Simulation summary

[r²SCAN+U] AlFeLa2O6 (R-3, #148), temp. 600 K: cubic forces at classical thermal displacements percent of harmonic = 18, four phonon percent of heat carrying phonons scattering = 24, tunnelling percent of conductivity = 34
[evGW0@r²SCAN] Sr2Bi2O7 (C2/m): calculated smallest direct gap = 3.400 eV
[DFT (r2SCAN)] BBa2Pt6Zn (R-3m, #166): volume = 19.5 Å³ per atom
[DFT (PBEsol)] Ag3TaSe4 (P-43m): elastic constant C44 = 8.22 GPa, Poisson's ratio (Hill average) = 0.297, longitudinal speed of sound in a polycrystal = 2.636 km/s, transverse speed of sound in a polycrystal = 1.417 km/s, elastic Debye temperature = 154.2 K
[r²SCAN+rVV10] Sb2B4O5F8 (P1): energy of formation = -2.59 eV per atom
[DFT (r2SCAN)] AlScY (Cmcm, #63): plasma frequency = 3.27 eV, rms Fermi velocity = 3.54 ×10⁵ m/s, resistivity times mean free path = 16.8 ×10⁻¹⁶ Ω m², lowest plasma frequency = 2.20 eV, highest plasma frequency = 3.94 eV, resistivity times mean free path along best axis = 11.7 ×10⁻¹⁶ Ω m²
[r²SCAN with HSE06 band edges] CdP2Si chalcopyrite, In-for-Cd substitution (InCd), optimal growth conditions for forming the defect: formation energy with Fermi level at valence band top (charge +1) = -1.00 eV, formation energy with Fermi level at valence band top (charge 0) = 0.98 eV
[DFT (r2SCAN)] S4ScY3 (Cmmm, #65): width of hyperbolic range = 0.00 eV, mean interband ε2 from 800 to 2500 nm = 3.0
[DFT (r2SCAN)] La2Ir3Al5 (Ibam): absorption of a small sphere in water (400 to 700 nm) = 15 μm²/μm³, absorption of a small sphere in water (700 to 1350 nm) = 6.2 μm²/μm³
[DFT (r2SCAN)] Ag3InMg2 (C2/c, #15): colour CIELAB (L*) = 91, colour CIELAB (a*) = -1, colour CIELAB (b*) = 2, colour CIELAB (C*) = 2
[r²SCAN+U] Co3Mn3O16Ti2 (Cm, #8): nearest neighbours (Co–O) = 1.85 Å, nearest neighbours (Ti–O) = 1.87 Å, nearest neighbours (Mn–O) = 1.88 Å
[r²SCAN+rVV10] Se4TeTi (Imma, #74): distance to the next valence band = 0.44 eV
[hybrid DFT (HSE06)] KCuF6 (R-3) (remark: doubtful: two programs disagree under PBEsol): lattice constant a = 7.579 Å, mean distance from the K site to its 12 nearest neighbours = 2.953 Å
[r²SCAN+rVV10] Al2Br8Rb (C2/m, #12): calculated band gap = 0.00 eV
[r²SCAN+rVV10] C2H10N2O6P2Zn2 (P21/c, #14): energy above hull = 76 meV/atom, cohesive energy = 4.18 eV/atom, density = 2.46 g/cm³
[r²SCAN+U] monoclinic trirutile CrO6Ta2: quadrupole coupling size (Ta) = 879 MHz, highest NQR line (Ta) = 187 MHz
[DFT (r2SCAN)] antiperovskite BiMg3N: mean phonon frequency (Mg) = 237 cm-1, mean phonon frequency (Bi) = 88 cm-1, mean phonon frequency (N) = 402 cm-1
[DFT (r2SCAN)] (102)-oriented AgAlSe4Zn2 surface (I-4, #82): surface energy = 0.41 J/m²
[hybrid DFT (HSE06)] GaInO6Sc2 (P-3m1, #164), at 3 gigapascals: change in volume = -1.650 %
[DFT (r2SCAN)] BiO6Rb3Sb2 (P-3m1, #164): energy above hull = 0.0 meV/atom, cohesive energy = 3.81 eV/atom, density = 5.34 g/cm³, formation energy with spin-orbit coupling = -1.537 eV/atom
[r²SCAN+rVV10] Ag3Cl7Ir (Cm, #8): volume = 23.0 Å³ per atom
[r²SCAN+rVV10] NiTa3 (Pm-3n, #223), in the V3Ni lattice: density of states within about 0.2 eV of the Fermi level = 0.777 states/eV per atom, largest spin moment on one atom = 0.000 μB
[DFT (r2SCAN)] HfTaGe (Pnma): nearest neighbours (Ta–Ge) = 2.63 Å, nearest neighbours (Hf–Ge) = 2.77 Å
[hybrid DFT (HSE06)] chalcopyrite CdGeAs2 (I-42d), +3.6% shear strain between [001] and [110]: calculated smallest direct gap = 0.398 eV, energy relative to the unstrained cell = 4.636 meV/atom, shear stress = 1.667 GPa [experimental value: unstrained CdGeAs2 (I-42d): band gap = 0.53 eV]